Simulation summary

Cu4In4Se7S (Imm2) / r2SCAN / lattice parameter a: 8.192 angstrom / lattice parameter b: 8.203 angstrom / lattice constant c: 11.49 angstrom / theoretical density: 5.582 g/cc / avg. NN distance rNN: 2.431 angstrom / shortest bond length from In to its first coordination sphere: 2.534 angstrom
Hg3Se2Br2 (C2/m) / MS2 / lattice parameter a: 17.749 angstrom / lattice parameter b: 9.506 angstrom / lattice constant c: 9.927 angstrom / ∠(a, c): 90.67 degrees; vs measured: a = 17.529, b = 9.408, c = 9.775 Å (on the paper's own axes)
mercury(II) selenide (P3_221) / HSE06 / lattice parameter a: 4.534 angstrom / lattice constant c: 9.931 angstrom / theoretical density: 7.877 g/cc; vs measured: HgSe (cubic, F-43m): density 8.21 g/cm³ (298 K)
Mg2TaAlB8 (P6/mmm) / r2SCAN / lattice parameter a: 3.034 angstrom / lattice constant c: 13.75 angstrom / theoretical density: 5.197 g/cc / avg. NN distance rNN: 1.983 angstrom
Hf2Nb2In (I4/mmm), Sn_In center, 1 of 5 replaced / r2SCAN / lattice parameter a: 3.450 angstrom / lattice constant c: 17.01 angstrom / mean distance between the dopant and its 14 nearest neighbours: 3.240 angstrom / lattice volume change on a per-atom basis: -0.120 %
TiZrSnS6 (Cm), (001) in-plane biaxial strain of -1.6% / r²SCAN+D3(BJ) / lattice parameter a: 12.98 angstrom / lattice parameter b: 3.525 angstrom / lattice constant c: 8.749 angstrom / theoretical density: 3.873 g/cc / avg. NN distance rNN: 2.463 angstrom / shortest bond length from Sn to its first coordination sphere: 2.512 angstrom
Nb2NiSi2 (Immm), vanadium-for-Nb substitution, 25% V doping / r2SCAN / lattice parameter a: 3.610 angstrom / lattice parameter b: 5.007 angstrom / lattice constant c: 7.616 angstrom / mean distance between the dopant and its 15 nearest neighbours: 2.879 angstrom / lattice volume change on a per-atom basis: -2.597 %
LaYRu2Si2 (P4mm) / r2SCAN / lattice parameter a: 4.230 angstrom / lattice constant c: 6.858 angstrom / theoretical density: 6.579 g/cc / avg. NN distance rNN: 2.623 angstrom